DFT results

DFT-PBEsol run on rock-salt stannous telluride finished: average volume per atom = 30.9 Å³/atom; vs measured: volume = 31.11 Å³/atom (diffraction)
r2SCAN+rVV10, averaged at 300 K run on Zr2N2ICl (space group C2/m, no. 12) finished: average effective mass of holes = 1.12 m₀
DFT-r2SCAN run on Li3CaMg2Ge3 (space group P-4m2, no. 115) finished: net magnetic moment μ = 0.00 μB/atom
DFT-r2SCAN run on CaIn2P2 (space group R-3m, no. 166) finished: net magnetic moment μ = 0.00 μB/atom
DFT-PBEsol run on Ga (space group Cmce), +1% uniaxial strain along [100], other dimensions held finished: average nearest-neighbor distance = 2.487 Å, smallest first-neighbour distance of gallium = 2.487 Å, longest Ga bond length in the first coordination shell = 2.797 Å
DFT-HSE06 run on B1 sodium hydride finished: theoretical smallest valence-to-conduction band gap at the same k-point = 5.837 eV
rev-vdW-DF2 run on cobalt ditelluride (CoTe2), nanosheet, bilayer, 0° twist, Te atop Co finished: electronic density of states near the Fermi level (within about 0.2 eV) = 0.571 states/eV per atom
DFT (LDA) run on cubic perovskite barium zirconium oxide finished: mean electronic dielectric constant ε_∞ = 4.930; vs measured: electronic permittivity = 4
r2SCAN+rVV10 run on AuPbSn (space group P6_3mc, no. 186) finished: density = 9.69 g/cm³, ΔE vs. competing phases = 122 meV/atom, cohesive energy per atom = 3.43 eV atom⁻¹, total DOS at the Fermi energy = 0.39 per eV per atom
DFT (LDA) run on Hf2N2S (space group P-3m1, no. 164), at p = 3 GPa finished: theoretical smallest valence-to-conduction band gap at the same k-point = 1.857 eV
DFT-r2SCAN run on Pt4Zn3Ge3Si2 (space group P-43m, no. 215) finished: hyperbolic bandwidth = 0.00 eV, chroma C* = 20, L* = 81, CIE a* = 5, b* = 19, minimum plasma frequency over polarization directions = 5.94 eV
r2SCAN+D4 run on WTe2O7 (space group Pmn2_1, no. 31) finished: density = 5.82 g/cm³
DFT-r2SCAN run on KAlSi3O8 (space group P3) finished: density = 2.44 g/cm³, ΔE vs. competing phases = 25 meV/atom, cohesive energy per atom = 6.19 eV atom⁻¹; vs measured: KAlSi3O8 (amazonite (feldspar), P-1): density = 2.56 g/cm³; KAlSi3O8 (microcline, P-1): cohesive energy = 5.8108 eV per atom (atomization enthalpy at 298 K, thermochemical enthalpies)
DFT-r2SCAN run on HfZr5Si2O16 (space group I-4m2, no. 119) finished: formation energy = -3.60 eV atom⁻¹
DFT-r2SCAN run on HfSnI8 (space group P2, no. 3) (remark: doubtful: it includes the strain energy of another functional's geometry) finished: formation energy = -0.89 eV atom⁻¹
DFT-r2SCAN run on CsRbTl2F6 (space group R3, no. 146) finished: formation energy = -2.43 eV atom⁻¹
DFT-PBEsol run on hexagonal zinc metatitanate finished: theoretical E_gap = 3.03 eV; vs measured: band gap = 3.1 eV
r2SCANh run on KSnN (space group P63mc) finished: theoretical E_gap = 2.10 eV
r2SCAN+rVV10 run on trisodium trithioarsenite (Na3AsS3) (space group P2_13, no. 198) finished: formation energy = -1.02 eV atom⁻¹
DFT-PBE run on Si3B2O6(BO3)2 (space group C2, no. 5) finished: density = 0.99 g/cm³, ΔE vs. competing phases = 46 meV/atom, cohesive energy per atom = 6.53 eV atom⁻¹
DFT-r2SCAN run on NaSrHg2Sn2 (space group P-6m2, no. 187) finished: net magnetic moment μ = 0.00 μB/atom
PBEsol+SOC run on KLaSn2O6 (space group P4/mmm, no. 123), (110) in-plane biaxial strain of +2%, no out-of-plane cell relaxation finished: theoretical smallest valence-to-conduction band gap at the same k-point = 1.524 eV
DFT-r2SCAN run on erbium(III) phosphate (ErPO4) (space group I4_1/amd, no. 141) finished: density = 6.25 g/cm³, ΔE vs. competing phases = -183 meV/atom
DFT-PBE run on YHSe (space group P-62m, no. 189) finished: net magnetic moment μ = 0.00 μB/atom
DFT-r2SCAN run on CsBrO3 (space group R3m) finished: net magnetic moment μ = 0.00 μB/atom
DFT-r2SCAN run on Na2SiP2 (space group Ibam, no. 72) finished: density = 2.08 g/cm³, ΔE vs. competing phases = -49 meV/atom, cohesive energy per atom = 3.24 eV atom⁻¹
r2SCAN+rVV10 run on GdAuSb (space group P63/mmc) finished: B_0 = 82 GPa
GW (G0W0 from r2SCAN) run on orthorhombic trizirconium tetranitride finished: theoretical E_gap = 0.57 eV; vs measured: band gap = 1.8 eV (optical absorption)
DFT-PBEsol run on titanium(III) nitride (TiN), -1.2% axial strain in the [110] direction finished: electronic density of states near the Fermi level (within about 0.2 eV) = 0.400 states/eV per atom, mean Fermi speed = 7.316 10⁵ m/s, intraband plasma frequency ω_p (isotropic average) = 7.962 eV, ρ_0λ averaged over transport directions = 5.907 10⁻¹⁶ Ω m², strain energy per atom = 1.909 meV/atom, uniaxial stress (tension positive) = -5.707 GPa; vs measured: unstrained TiN (Fm-3m): plasma energy = 7 eV
DFT-PBE run on Cd2SSe (space group P-4m2, no. 115), (001) in-plane biaxial strain of -3.6%, no out-of-plane cell relaxation finished: average nearest-neighbor distance = 2.536 Å, smallest first-neighbour distance of cadmium = 2.514 Å, longest Cd bond length in the first coordination shell = 2.601 Å
r2SCAN+U run on Co3Al3Cr2O12 (space group R-3) finished: net magnetic moment μ = 0.00 μB/atom
DFT (LDA) run on HfPtSi (space group F-43m, no. 216), +2.4% (001) biaxial strain finished: theoretical E_gap = 1.05 eV